ScBiSb2Se2Te4 (space group Pm) by rVV10 => formation energy from the elements -0.5 eV atom⁻¹
TiCo (space group Pm-3m, #221), (110) in-plane biaxial strain of +2% by BEEF-vdW => D(E) averaged from about 0.2 eV below to about 0.2 eV above EF 0.933 states/eV per atom, mean Fermi speed 3.319 10⁵ m/s, spin polarization near EF 50.38 %, maximum site-projected spin moment 1.021 μ_B, elastic strain energy 7.313 meV per atom, ⟨σ∥⟩ (tension positive) 4.793 GPa
Ag2Au (space group Immm) by DFT (r2SCAN) => elastic tensor component C11 175 GPa, elastic tensor component C12 106 GPa, elastic tensor component C13 80.0 GPa, elastic tensor component C22 143 GPa, elastic tensor component C23 106 GPa, elastic tensor component C33 171 GPa
CuTaF₈ (space group Immm, #71) by r2SCAN+rVV10 => formation energy from the elements -2.6 eV atom⁻¹
ScGaO₃ (space group R3, #146) by hybrid DFT (HSE06) => calculated maximum bandgap in the neighbourhood of the Fermi energy 5.807 eV, calculated HOMO-LUMO gap 5.807 eV
Cs (110) (Im-3m)/Co₂MnSi (111) (Fm-3m) interface, lattice match 2 by r2SCAN+rVV10 => work of separation 1.10 J/m², minimum interfacial distance 3.39 Å, work function difference (Cs minus Co₂MnSi) -3.04 eV
Fe2Co3Si (space group Cmmm) by DFT (r2SCAN) => modulus of rigidity (G) 118 GPa, elastic modulus 298 GPa
CsRb2KI4 (space group P2/m) by hybrid DFT (HSE06) => calculated Eg 4.9 eV
NbCoP (space group Pnma, #62), neutral vacant niobium site (Vac_{Nb}), Nb-rich growth conditions by DFT (r2SCAN) => unrelaxed defect formation energy 2.27 eV, net moment change -3.6 μ_B
Fr₄PdSi₂O₇ (space group P-1, #2) by DFT (r2SCAN) => EFG Vzz (Si) -3.87 ×10²¹ V/m², electric field gradient asymmetry η at the silicon nucleus 0.34
BaP₄Te₂ (space group Pnma, #62), (100) surface, top layer Te, then Ba, from the bulk band edges by r2SCAN+rVV10 => surface IP 4.8 eV
Dy₂O₃ (dysprosium oxide) (space group Ia-3, #206), aluminum interstitial defect (Alᵢ) by r2SCAN with HSE06 band edges (remark: further charges may be stable) => number of unpaired electrons in the +3 charge state 0.00, number of unpaired electrons in the +2 charge state 1
Ba₃Zn₂In₉ (space group Immm, #71) by DFT (r2SCAN) => modulus of rigidity (G) 19.5 GPa, elastic modulus 50.0 GPa, Poisson's ratio σ 0.28, ρ_calc 6.58 g cm⁻³, bulk modulus 38.0 GPa, universal anisotropy 0.44
LiMgHgSb (space group F-43m, #216) by WC => lowest zone-center optical phonon frequency (negative if imaginary) 75.24 cm-1
Ni₃TeO₆ (nickel orthotellurate) (space group R-3, #148) by r2SCAN+U => number of 2p electrons per oxygen atom in filled states 5.1, centre of gravity of the occupied O 2p states with respect to the top of the valence band -3.04 eV
NaCaCeBr₆ (space group P-31c, #163) by r2SCAN+U => energy separation to the next valence band of the same spin 0.00 eV, energy separation between the spin-up and spin-down valence-band maxima 1.23 eV
CuAu-type InGaAs₂, vacant gallium site (Vac_{Ga}), ordered alloy by hybrid DFT (HSE06) (remark: v_Ga can rearrange into a lower defect) => transition level ε(−/2−) measured from the VBM 0.33 eV, transition level ε(−/2−) measured down from the CBM 0.30 eV, transition level ε(2−/3−) measured from the VBM 0.55 eV, transition level ε(2−/3−) measured down from the CBM 0.08 eV
MoFe₄Al₃ (space group P4/mmm, #123) by DFT (r2SCAN) => Fe–Al nearest-neighbor distance 2.54 Å, Mo–Fe nearest-neighbor distance 2.57 Å
Na₂H₂P₂O₇·6H₂O (space group C2/c, #15) by GW (G₀W₀@r2SCAN) => calculated Eg 9.3 eV
YB₁₂ (110) (Fm-3m)/La₂Zr₂O₇ (110) (Fd-3m) interface by r2SCAN+rVV10 (remark: this method failed a lab check: work of separation) => work of separation 1.66 J/m²
TiNbMoSb₂Te₅ (space group Cm, #8) by r2SCAN+rVV10 => modulus of rigidity (G) 69 GPa, elastic modulus 167 GPa
VW₂Mo (space group F-43m, #216) by PBEsol with spin–orbit coupling => free-carrier plasma frequency 6.9 eV, vF,rms 0.78 ×10⁶ m/s, logarithmic moment ωln of the Eliashberg function 23 meV, root-mean-square phonon energy ħω_2 weighted by electron–phonon coupling 26 meV, Eliashberg function moment 2∫ω α²F(ω) dω 140 meV², phonon energy at 50% of the integrated e-ph coupling strength λ 24 meV
Co₂PdFe₉ (space group P4/mmm, #123) by EAM (force field) => lowest zone-center optical phonon frequency (negative if imaginary) 105.3 cm-1
Mo (molybdenum) (space group Cccm, #66) by hybrid DFT (HSE06) => volume per atom 16 Å³/atom; vs lab value: Mo (Im-3m): volume 15.57 Å³/atom (diffraction)